AlInCa (space group P-6m2) by DFT (r2SCAN) => L* value 83, CIELAB a* 0.00, b* value 10, C*ab 10
CsCl-type PdCa, (100) facet, terminated by half a layer of Ca over Pd by DFT (r2SCAN) => shift of the outer Ca atoms toward the vacuum, relative to the slab midplane -0.31 Å
Hg3CeSe2F6 (space group C2/m) by r2SCAN+rVV10 => E_hull 6 meV/atom, atomisation energy per atom 3.67 eV atom⁻¹, volumetric mass density 7.76 g/cm3, formation energy per atom including spin-orbit coupling -2.225 eV atom⁻¹
Fe3Ba2O7 (space group P-421m) by DFT (r2SCAN) => elastic shear modulus 24 GPa, elastic modulus (E) 65 GPa
SnTiNaCl6 (space group C2/c) by r2SCAN+U+rVV10 => mean Bader basin volume V_Bader of Na 8.7 Å3, mean Bader basin volume V_Bader of Ti 9.6 Å3, mean Bader basin volume V_Bader of Sn 22.5 Å3, mean Bader basin volume V_Bader of Cl 31.1 Å3
VO4BFH (space group P212121) by r2SCAN+U+rVV10 => volumetric mass density 3.23 g/cm3
Pb3RaF8 (space group I4/mmm) by r2SCAN with spin–orbit coupling => bandgap (r2SCAN, SOC included) 4.45 eV
AlAg2La8 (space group C2/m) by DFT (r2SCAN) => L* value 85, CIELAB a* -1, b* value 4, C*ab 4
AlNi12Sb3 (space group P4/mmm) by DFT (r2SCAN) => L* value 83, CIELAB a* 1, b* value 11, C*ab 11
SnCuLa3Se7 (space group P63), calculated at 600 K by r2SCAN+rVV10 => cutoff frequency for 50% of the phonon heat transport in 100 nm grains 33 1/cm, cutoff frequency for 90% of the phonon heat transport in 100 nm grains 86 1/cm
InPd5Mg2Si2 (space group P4/mbm) by DFT (r2SCAN) => L* value 78, CIELAB a* -4, b* value 4, C*ab 6
Al2CuNi (space group R3m) by PET-OMat-S (machine-learned potential) => Voigt–Reuss–Hill shear modulus 44.73 GPa, polycrystalline Young's modulus (Hill) 119.2 GPa, stiffness matrix element C11 163.2 GPa, stiffness matrix element C12 96.07 GPa, stiffness matrix element C13 77.17 GPa, stiffness matrix element C33 250.0 GPa
Mn2LaSiC (space group Cmcm) by DFT (r2SCAN) => per-atom electron population of the occupied La(5d) states 2.3, per-atom electron population of the occupied La(4f) states 0.2, mean energy of the filled lanthanum 4f states measured from the Fermi level -2.19 eV, per-atom electron population of the occupied Mn(3d) states 5.6, mean energy of the filled manganese 3d states measured from the Fermi level -2.79 eV, per-atom electron population of the occupied Si(3p) states 3.2
Au4GeBi2S (space group I-42m), on the lattice of In4GeBi2S by DFT-PBEsol => near-Fermi-level density of states (DOS, window half-width ≈ 0.2 eV) 0.710 states/eV per atom
Hf3Ga2Sb (space group Pbcm), (010) surface, ending in Hf over Sb by DFT (r2SCAN) => work function 3.64 eV
Pt5PdCr2 (space group Pbam) by DFT (r2SCAN) => N(EF) including spin-orbit coupling 1.20 per eV per atom
pyrochlore yttrium dititanate by DFT (r2SCAN) => theoretical E_gap 3.28 eV
In5PtIr4 (space group P4/mmm) by DFT (r2SCAN) => volume-normalised absorption cross-section of a small spherical particle in water over 400–700 nm 18 μm²/μm³, volume-normalised absorption cross-section of a small spherical particle in water over 700–1350 nm 6.7 μm²/μm³
Tb3Ir2Ge3 (space group Cmcm) by DFT (r2SCAN) => N(EF) including spin-orbit coupling 0.38 per eV per atom
dicalcium nitride hydride (space group Fd-3m) by DFT (r2SCAN) => bandgap (r2SCAN, SOC not included) 1.92 eV
copper(II) aluminate (space group I41/amd) by Boltzmann equation in r2SCAN+U (remark: without scattering by spins) => r2SCAN+U Boltzmann-transport phonon thermal conductivity anisotropy factor (highest/lowest direction) at T = 300 K 1.13, smallest principal value of the lattice thermal conductivity tensor at 300 K from the Boltzmann transport equation with r²SCAN+U 5.99 W/m-K, κl,avg at T = 300 K from r²SCAN+U 6.25 W/m-K
YbS2 (space group Pa-3) by DFT (r2SCAN) => volume 23.3 Å³/atom; vs measured: YbS2 (P4/nmm): volume 19.06 Å³/atom (diffraction)
Sn4IrNi3La2 (space group P-4m2) by DFT (r2SCAN) => N(EF) 0.53 per eV per atom
PuLiBr6 (space group C2/m) by r2SCAN+rVV10 => net magnetization 0.00 μB per atom